First-principles data

At the DD-RSH-CAM level, molybdenum at the vanadium position in Zn₂VN₃ in Cmc2₁, orthorhombic (remark: further charges may be stable) shows a transition level ε(+/0) measured from the VBM of 2.18 eV.

At the DFT-LDA level, GaS in Fm3̄m, cubic shows a mean atomic volume of 16.9 Å³ per atom. Experimentally, GaS (P63/mmc) has a volume of 21.57 Å³/atom (diffraction).

At the r2SCAN meta-GGA level, Mg₅ZnGa in P4/mmm, tetragonal shows a single-crystal elastic constant C11 of 69.6 GPa, a single-crystal elastic constant C12 of 28.3 GPa, a single-crystal elastic constant C13 of 35.3 GPa, a single-crystal elastic constant C33 of 58.8 GPa, a single-crystal elastic constant C44 of 26.5 GPa and a single-crystal elastic constant C66 of 27.0 GPa.

According to r2SCANh, Cs₇Li₄TlTa₄O₁₆ in P1, triclinic has a total magnetic moment per atom of 0.00 Bohr magnetons per atom.

At the r2SCAN meta-GGA level, Zn₂TeS in Cm, monoclinic shows a single-crystal elastic constant C44 of 35.9 GPa, a single-crystal elastic constant C55 of 31.2 GPa, a single-crystal elastic constant C66 of 23.1 GPa, a single-crystal elastic constant C15 of 2.9 GPa, a single-crystal elastic constant C25 of 8.2 GPa and a single-crystal elastic constant C35 of -12.8 GPa.

According to r2SCAN meta-GGA, Y12MgCu6 in Im-3 has an imaginary part of the dielectric constant due to interband transitions at 0.5 eV of 74, an imaginary part of the dielectric constant due to interband transitions at 0.75 eV of 71, an imaginary part of the dielectric constant due to interband transitions at 1 eV of 47, an imaginary part of the dielectric constant due to interband transitions at 1.25 eV of 26, an imaginary part of the dielectric constant due to interband transitions at 1.5 eV of 20 and an imaginary part of the dielectric constant due to interband transitions at 2 eV of 15.

At the r2SCAN meta-GGA level, AgBi₂RhO₆ in R3, rhombohedral shows a single-crystal elastic constant C15 of 5.8 GPa.

At the r2SCAN + spin-orbit coupling level, Ba₂CdB₆O₁₂ in R3̄, rhombohedral shows a magnitude of the valence-band spin splitting of 0.00 meV, a valence-band spin-splitting coefficient α of 0.00 eV Å, a conduction-band spin splitting of 0.00 meV and a spin-splitting coefficient α_CB of 0.00 eV Å.

According to DFT (PBEsol), W2Ru3Ir3 in P-6m2 has a min. optical phonon freq. at Γ (imag. as negative) of 113.8 cm⁻¹, a basal-plane resistivity due to electron-phonon scattering at 300 K of 10.96 μΩ-cm, a c-axis resistivity due to electron-phonon scattering at 300 K of 10.63 μΩ-cm, an electron-phonon interaction constant lambda of 0.234 and an electronic mean free path ℓ at 300 K of 13.78 nm.

At the SevenNet-0 (machine-learned potential) level, Fe₃Al in Fm3̄m, cubic (+2% biaxial strain in the (001) plane) shows a mean atomic volume of 12.0 Å³ per atom.

At the r2SCAN+U level, TlMnO₃ in C2/c, monoclinic shows a ⟨μ_spin(Mn)⟩ including induced moments of 4 Bohr magnetons.

According to r2SCAN+D3(BJ), Mg₃CdO₄ in Pmmm, orthorhombic (+0.75% uniaxial strain along [100]) (remark: without LO-TO splitting) has a highest-frequency Γ mode without LO–TO splitting of 594 cm⁻¹.

According to GAM, K2AgSb in Cmcm has a mean atomic volume of 37.3 Å³ per atom. When K2AgSb (C2221) is measured, the volume is 33.97 Å³/atom (diffraction).

At the r2SCAN+rVV10 shifted to the HSE06 gap level, CsGd₂Ag₃Te₅ in Cmcm, orthorhombic shows a theoretical absorption threshold measured from the band-gap energy of 0.28 eV, a direct absorption onset at α = 10 μm⁻¹ of 2.37 eV, an α_dir(589 nm) of 4.0 per μm and an ideal solar cell efficiency for a 0.5 μm thick absorber with direct absorption only of 21.2 %.

At the HSE06+BSE level, C₇H₃F₂As in P2₁/m, monoclinic (at 4 GPa) shows a lowest direct exciton binding energy of 0.980 eV and an optical gap (lowest bright exciton) of 2.217 eV.

According to r2SCAN meta-GGA, SmCuW₂O₈ in P1̄, triclinic has a V_zz(Cu) of 10.3 ×10²¹ V/m², an EFG asymmetry (Cu) of 0.62, a modulus of the copper nuclear quadrupole coupling e²Qq/h of 54.8 MHz and a highest pure quadrupole resonance frequency of copper of 29.1 MHz.

According to r2SCAN with HSE06 band edges, largely disordered Zn on amorphous Al2O3 with 4.5 O/nm² between them (remark: a learned potential made the glass; doubtful) has a p-type Schottky barrier height of 3.836 eV.

According to r2SCAN meta-GGA, the Ca₂FeRhO₆(112̄) surface in P1̄, triclinic (top layer a half-occupied layer of O, then Ca₂FeRhO₂) has a surface formation energy of 1.24 J/m2.

According to PBEsol+DMFT, Ti₅AlC₂ in P6̄m2, hexagonal has a largest paramagnetic-state d-shell local moment at long times of 0.161 Bohr magnetons, a largest instantaneous d-shell magnetic moment of 1.691 Bohr magnetons and a quasiparticle mass enhancement of 1.144.

At the r2SCAN meta-GGA level, the (010) surface of Er2Ni2In in Cmmm (ending in Er over Ni) shows a WF of 2.94 eV.

According to r2SCAN+rVV10, KNa₂P in Pmmn, orthorhombic has a Na–P nearest-neighbor distance of 2.91 Å and a K–Na nearest-neighbor distance of 3.43 Å.

According to r2SCAN meta-GGA, Ag₂PdF₅ in Immm, orthorhombic has a formation enthalpy of -1.36 eV atom⁻¹.

According to SevenNet-0 (machine-learned potential), the neutral fluorine interstitial in CdGa₂Se₂Te₂ in P1, triclinic (35-atom cell, from the pure elements) has an energy of formation of -2.17 eV.

At the r2SCAN+rVV10 level, AlTeS₃ in P2₁/c, monoclinic shows a shear elastic modulus of 14.3 GPa, a Young modulus of 35.4 GPa, a ν of 0.24, a mass density of 3.33 g cm⁻³, a bulk modulus B of 22.2 GPa and an elastic anisotropy (universal index) of 0.79.

At the r2SCAN + spin-orbit coupling level, Ta₂Co₂AlSb in I4̄2d, tetragonal (remark: The undoped crystal's own electrons and holes change the coefficient by 10 μV/K or more up to 10¹⁹ per cm³ at 900 K, and the second set's often at heavier doping and lower temperature too. Those values hang on the gap, and on giving electrons and holes the same relaxation time. HSE06 gives these bands a gap of 1.31 eV) shows an undoped electrical conductivity over relaxation time at 600 K of 0.00032 ×10¹⁸ per Ω m s and an undoped electrical conductivity over relaxation time at 900 K of 0.020 ×10¹⁸ per Ω m s.

At the r2SCAN+rVV10 level, Ba4NBr3 in Pmn21 shows a V_zz(N) of -1.40 ×10²¹ V/m², an EFG asymmetry (N) of 0.56, a modulus of the nitrogen nuclear quadrupole coupling e²Qq/h of 0.692 MHz and a highest pure quadrupole resonance frequency of nitrogen of 0.616 MHz.

At the r2SCAN meta-GGA level, CsLiGd₂O₄ in Cmcm, orthorhombic shows a single-crystal elastic constant C11 of 195 GPa, a single-crystal elastic constant C12 of 44.5 GPa, a single-crystal elastic constant C13 of 47.7 GPa, a single-crystal elastic constant C22 of 153 GPa, a single-crystal elastic constant C23 of 68.8 GPa and a single-crystal elastic constant C33 of 166 GPa.

At the r2SCAN meta-GGA level, CaPt in P6₃/mmc, hexagonal shows an unscreened Drude plasma energy of 4.60 eV, a lowest of the three principal unscreened plasma energies of 3.01 eV, a first (lowest) plasmon energy of 8.35 eV, a solar absorptivity of the opaque material of 54 %, a T_lum (film thickness 10 nm) of 62 % and a spectral extent of optical hyperbolicity of 0.03 eV.

At the r2SCAN meta-GGA level, VCrPt₄ in Pmmm, orthorhombic (-1.5% uniaxial strain along [010]) (remark: doubtful) shows a min. optical phonon freq. at Γ (imag. as negative) of 65.99 cm⁻¹.

According to r2SCAN meta-GGA, InGa3N4 in P3m1 has a position of the strongest Raman peak of 725 cm⁻¹, a strongest Raman peak area as % of total spectral area of 38, a Raman scattering efficiency S of the strongest mode of 450 ×10⁻⁹ per cm per sr, a total Raman scattering efficiency of 1200 ×10⁻⁹ per cm per sr and an orientationally averaged clamped-ion permittivity of 6.13.

At the r2SCAN meta-GGA level, Ba2Cu3Au in Fmmm (remark: metallic, and in good metals electrons carry most of the heat) shows a bulk modulus divided by modulus of rigidity of 2.23, a longitudinal wave speed c_L of 3.23 km s⁻¹, a shear-wave speed c_s of 1.71 km s⁻¹, an average speed of sound of 1.91 km s⁻¹, a Debye temperature θ_D of 193 K and a glass limit of κ_lat of 0.43 W/(m·K).

At the r2SCAN meta-GGA level, ScHfAg₄ in P4/mmm, tetragonal shows an avg. Bader charge (Sc) of 1.59 e, an avg. Bader charge (Hf) of 1.55 e and an avg. Bader charge (Ag) of -0.78 e.